Calculated properties

KNbS2 [P63/mmc] was studied in DFT-r2SCAN, where its lowest r2SCAN phonon frequency among zone-center optical and cell-doubling modes equals 34 cm-1.
LiBGeO$_{4}$ [I$\bar{4}$] was studied in DFT-PBEsol, where its lowest Γ-point phonon frequency excluding acoustic modes (imaginary reported as negative) equals 230.9 cm-1, its lattice thermal conductivity at 300 K, averaged over x, y and z equals 19.42 W/(m·K), its phonon thermal conductivity κ$_{ph}$ in the plane normal to c at 300 K equals 19.66 W/(m·K), its c-axis component of the lattice thermal conductivity tensor at 300 K equals 18.92 W/(m·K) and its average lattice thermal conductivity of the isotopically pure crystal at 300 K equals 20.18 W/(m·K).
Within DFT-r2SCAN, LuVS$_{4}$ [I4$_{1}$/amd] is found to have a reciprocal of the direction-averaged inverse hole effective mass of 1.135 m0.
NiRhAl2 [P4/mmm] was studied in DFT-PBEsol, where its enthalpy of formation equals -0.86 eV/atom.
Within DFT-PBEsol, TiCrC$_{2}$ [R$\bar{3}$m] is found to have a DOS near E$_{F}$ (about ±0.2 eV) of 0.479 states/eV per atom and a mean carrier speed at the Fermi energy of 2.877 10⁵ m/s.
Within DFT-PBE, ordered Zr$_{0.5}$Ti$_{0.5}$O$_{2}$ [P2$_{1}$/m] (+0.75% biaxial strain in the (100) plane) is found to have a volume per atom of 11.3 Å^3/atom.
Within DFT-r2SCAN, TmBe$_{2}$Ge$_{2}$ [I4/mmm] is found to have an enthalpy of formation of -0.30 eV/atom.
Cu$_{6}$GaGe [Pmm2] was studied in DFT-r2SCAN, where its volume per atom equals 12.3 Å^3/atom.
Within DFT-HSE06, β-barium hexafluorozirconate is found to have a calculated minimum vertical gap between the valence and conduction bands of 8.78 eV.
Within DFT-HSE06, CaEr2Se4 [P2/m] (remark: 4f levels left out) is found to have a calculated minimum vertical gap between the valence and conduction bands of 1.87 eV.
Within r2SCAN+rVV10, K$_{2}$Sr$_{2}$NF$_{3}$ [R$\bar{3}$m] is found to have a ρ$_{calc}$ of 3.64 g cm⁻³, an energy relative to competing phases of 2 meV per atom and a cohesive energy of 4.20 eV/atom.
Al$_{12}$Ga$_{24}$N$_{36}$:Ba was studied in VASP (PBE+U), where its level position in the gap, E$_{t}$ − E$_{VBM}$ equals 1.362 eV, its energy barrier for hole capture equals 0.401 eV, its T$_{peak}$ (DLTS) equals 673 K and its radiative capture coefficient C$_{n}$ equals 0.128 10⁻¹³ cm³/s.
magnesium germanium nitride [I$\bar{4}$2d] was studied in DFT-HSE06, where its calculated VBM–CBM gap equals 4.00 eV. In experiments on MgGeN2 (Pna21), the band gap is 4.28 eV (film, optical transmittance).
eskolaite (chromium(III) oxide) (double counting: following, kelvin: 600) was studied in PBEsol+DMFT at 600 K, paramagnetic, where its DMFT-calculated electronic gap of the paramagnet equals 2.3 eV, its maximum persistent local magnetic moment along one axis in the paramagnetic state (DMFT) equals 2.9 Bohr magnetons and its largest instantaneous local magnetic moment along one axis from DMFT equals 3.04 Bohr magnetons. Experiment gives Cr2O3 (eskolaite, R-3c) a band gap of 3.5 eV.
Sr$_{2}$PdO$_{2}$F$_{2}$ [I4/mmm] was studied in DFT-r2SCAN, where its ρ$_{calc}$ equals 5.58 g cm⁻³, its energy relative to competing phases equals 57 meV per atom, its cohesive energy equals 5.00 eV/atom and its DOS(E$_{F}$) equals 0.38 per eV per atom.
Within DFT-r2SCAN, BeSnF$_{4}$ [C2] is found to have a ρ$_{calc}$ of 3.85 g cm⁻³, an energy relative to competing phases of 9 meV per atom and a cohesive energy of 4.71 eV/atom.